[r2SCAN+rVV10 with HSE06 band edges] InSe on HgI2 (remark: this method failed a lab check: barrier for holes): VBO (bottom layer relative to the top layer) = 0.021 eV
[r2SCAN meta-GGA] K2Se2O7 (C2/c): stiffness coefficient c44 = 10.6 GPa, stiffness coefficient c55 = 13.4 GPa, stiffness coefficient c66 = 9.7 GPa, stiffness coefficient c15 = -3.8 GPa, stiffness coefficient c25 = -4.9 GPa, stiffness coefficient c35 = 1.8 GPa
[r2SCAN+rVV10] CdAgK2Cl5 (Cmc21): CBM effective mass = 0.44 mₑ
[r2SCAN+rVV10] PtS2 (R-3m): energy above the convex hull = 9 meV/atom, cohesion energy = 4.53 eV/atom, density = 7.23 g/cm3, DFT+SOC formation energy = -0.438 eV/atom [experiment: PtS2 (P-3m1): cohesive energy 4.25 eV per atom (heats of formation), formation enthalpy -110 kJ/mol (298 K, thermochemical tables); PtS2 (hexagonal, P-3m1): density 7.85 g/cm³ (298 K)]
[r2SCAN+rVV10] Bi3Y10Sb3 (P-62m): ħω_p = 2.38 eV, Fermi-surface rms average of vF = 3.16 ×10⁵ m/s, product of resistivity and mean free path = 30.8 ×10⁻¹⁶ Ω m², smallest intraband plasma frequency = 1.98 eV, max. plasma freq. = 3.03 eV, electrical resistivity times electron mean free path (ρ·λ) for transport along the best axis = 20.7 ×10⁻¹⁶ Ω m²
[r2SCAN with HSE06 band edges] CaP2O6 (Cc), carbon-on-oxygen substitution (C_O), Wyckoff position 4a (0.11, 0.1, 0.54): unpaired electron number in the q = +2 state = 0.00, unpaired electron number in the q = +1 state = 1, unpaired electron number in the q = 0 state = 0.00, unpaired electron number in the q = -1 state = 1, unpaired electron number in the q = -2 state = 0.00
[r2SCAN+rVV10 with HSE06 band edges] RbHoO2(10-14) [R-3m] grown on K2Se(110) [Fm-3m] (remark: 4f levels left out): VBO (film relative to the substrate) = -0.447 eV, CBO (film relative to the substrate) = 1.66 eV
[r2SCAN meta-GGA] cuprite Cu2O, complex of the hydrogen interstitial and the hydrogen interstitial (H_i–H_i): binding energy of the complex (> 0 is attractive) for H_i (q = 0) + H_i (q = +1) → (H_i–H_i) (q = +1) = 0.56 eV, binding energy of the complex (> 0 is attractive) for H_i (q = 0) + H_i (q = 0) → (H_i–H_i) (q = 0) = 0.72 eV
[HSE06 hybrid DFT] Sn2HfGeO8 (Cmm2) (remark: doubtful: it includes the strain energy of another functional's geometry): formation energy from the elements = -2.19 eV/atom
[r2SCAN+rVV10 shifted to the HSE06 gap] BiCeRb2Se4 (P2/m): refractive index at 589 nm nearly normal to the ab plane = 2.29, real part of the refractive index at 589 nm with the electric field 3° off the a axis = 2.47, RI at 589 nm (along b) = 2.51
[r2SCAN+rVV10] Ba4BiP (P4/mmm): lightness in the CIE L*a*b* color space = 59, color coordinate a* = 1, CIELAB b* (+ yellow, − blue) = -9, chroma C* = 9
[r2SCAN meta-GGA] Pt2Pd4Mn (P1): Fermi-level DOS projected onto Mn 3d orbitals (per eV per Mn atom) = 0.21, Fermi-level DOS projected onto Pd 4d orbitals (per eV per Pd atom) = 1.25, Fermi-level DOS projected onto Pt 5d orbitals (per eV per Pt atom) = 1.53
[r2SCAN+U] VZnMg6O8 (P4/mmm): energy above the convex hull = 53 meV/atom, density = 4.27 g/cm3
[vdW-DF2] Al2CuNi (Fm-3m), (110) slab, film thickness 8.2 Å: vacuum work function = 4.84 eV
[r2SCAN meta-GGA] GaPd9La2 (Cmmm): occupation n_4s per Ga atom = 1.2, EF-referenced center of mass of the occupied Ga 4s partial DOS = -6.95 eV, occupation n_4p per Ga atom = 2.1, EF-referenced center of mass of the occupied Ga 4p partial DOS = -3.28 eV
[r2SCAN meta-GGA] Pd2Lu2O7 (Fd-3m): energy above the convex hull = 0.0 meV/atom, cohesion energy = 5.47 eV/atom, density = 8.87 g/cm3
[r2SCAN+rVV10] MgBr2 on GeSe: binding energy between the layers = 12.7 meV/Å², vertical distance between the layers = 3.54 Å, interface dipole = -0.138 eV
[AM05] InGa3N3Sb (Cm): volume per atom = 19.0 Å3/atom
[the study of a defect (r2SCAN, along one configuration coordinate)] Sr2HfO4 (P42/ncm), Cs on Sr's site: full width at half maximum of the defect emission at room temperature = 0.71 eV, Huang-Rhys factor of the defect = 28.1
[r2SCAN meta-GGA] strontium vanadate fluorapatite (V3Sr5O12F): modulus of rigidity = 34 GPa, elastic modulus (E) = 89 GPa [experiment: Young's modulus 120 GPa (single crystal)]
[r2SCAN and HSE06] EuPS3 (P21/c): maximum polar LO phonon wavenumber = 617 1/cm
[r2SCAN+rVV10] Ta(111) [Im-3m]/BaAl2O4(0001) [P6322] interface: shortest distance across the interface = 2.05 Å, interface dipole = 0.61 eV
[r2SCAN+U] CrAl3O6 (Pc): F_vib(50 K) = 89 meV/atom, F_vib(100 K) = 89 meV/atom, F_vib(200 K) = 86 meV/atom, F_vib(298 K) = 77 meV/atom, F_vib(600 K) = 20 meV/atom, F_vib(1000 K) = -109 meV/atom
[vdW-DF-cx] Mo4Rh8Co3Ir (Cm): total magnetic moment per atom = 0.11 μB per atom